Calculated properties

Sc3Ti2Ga3 (P63/mcm); DFT (PBE); magnetic moment per atom 0.0 μ_B/atom
Rh2Te (Fm-3m, #225); r2SCAN meta-GGA; magnetic moment per atom 0.0 μ_B/atom
Sc2PtSn2 (Immm, #71); r2SCAN meta-GGA (remark: the magnetic order is undecided); magnetic moment per atom 0.1 μ_B/atom
CsCaCl3 (P63/mmc, #194); r2SCAN meta-GGA; magnetic moment per atom 0.0 μ_B/atom
Tl4MoO5 (Cc, #9); r2SCAN meta-GGA; magnetic moment per atom 0.0 μ_B/atom
KVMoO6 (Cm, #8); DFT (PBEsol); magnetic moment per atom 0.0 μ_B/atom
Bi2CdTa2O9 (I4/mmm, #139); r2SCAN meta-GGA; magnetic moment per atom 0.0 μ_B/atom
CaRu2Si2 (I4/mmm); r2SCAN meta-GGA; magnetic moment per atom 0.0 μ_B/atom
Ag2BaGeSe4 (I222, #23); r2SCAN meta-GGA; magnetic moment per atom 0.0 μ_B/atom
SrAuSn3 (I4mm, #107); r2SCAN meta-GGA; magnetic moment per atom 0.0 μ_B/atom
NaH3F4 (R32, #155); r2SCAN meta-GGA; magnetic moment per atom 0.0 μ_B/atom
AuZn4Ga4 (I4/mmm, #139); r2SCAN meta-GGA; magnetic moment per atom 0.0 μ_B/atom
CsNaSn2Se5 (C2); r²SCAN+rVV10; magnetic moment per atom 0.0 μ_B/atom
Ti3HgH3 (Pm-3n, #223); DFT (PBEsol); magnetic moment per atom 0.0 μ_B/atom
WTeSe (P63mc); r²SCAN+D4; magnetic moment per atom 0.0 μ_B/atom
Rb2SiO3 (Cmcm, #63); HSE06 hybrid DFT; magnetic moment per atom 0.0 μ_B/atom
Ba3V2O7 (I4/mmm); r²SCAN+U+rVV10; magnetic moment per atom 0.0 μ_B/atom
CaCu2Te2 (P-3m1, #164); r²SCAN+rVV10; magnetic moment per atom 0.0 μ_B/atom
CdTlAs (P3m1, #156); r2SCAN meta-GGA; magnetic moment per atom 0.0 μ_B/atom
HfPt2ZnSb2 (I-42d, #122); r2SCAN meta-GGA; magnetic moment per atom 0.0 μ_B/atom
CoAlSi (Cmce, #64); r2SCAN meta-GGA; magnetic moment per atom 0.0 μ_B/atom
Mn4PdZn (P4/mmm, #123); r2SCAN meta-GGA; magnetic moment per atom 0.0 μ_B/atom
Tb2Pd2In (P4/mbm); r2SCAN meta-GGA (remark: 4f moments left out); magnetic moment per atom 0.0 μ_B/atom; vs lab value: saturation moment per atom = 3.82 μB (in a saturating field, 2 K, magnetisation up to 14 T along the easy c axis)
SiP (Fm-3m, #225); r2SCAN meta-GGA; magnetic moment per atom 0.0 μ_B/atom
ThOS (P4/nmm, #129); r2SCAN meta-GGA; magnetic moment per atom 0.0 μ_B/atom
SrPbO3 (Pm-3m); r2SCAN meta-GGA; magnetic moment per atom 0.0 μ_B/atom
Na3BaNiGe (P4/nmm, #129); r2SCAN meta-GGA; magnetic moment per atom 0.0 μ_B/atom
KMn3O6 (Cmcm); DFT (PBE); magnetic moment per atom 0.8 μ_B/atom
LiCaPt2Cd (Pmmn, #59); r2SCAN meta-GGA; magnetic moment per atom 0.0 μ_B/atom
VZrTiN3 (I4mm, #107), using the HfZrTiN3 cell parameters; RPBE; magnetic moment per atom 0.3 μ_B/atom
TlAuI2 (R-3m, #166); r²SCAN+rVV10; magnetic moment per atom 0.0 μ_B/atom
Li4Mg2GaAl (P-4m2); DFT (PBE); magnetic moment per atom 0.0 μ_B/atom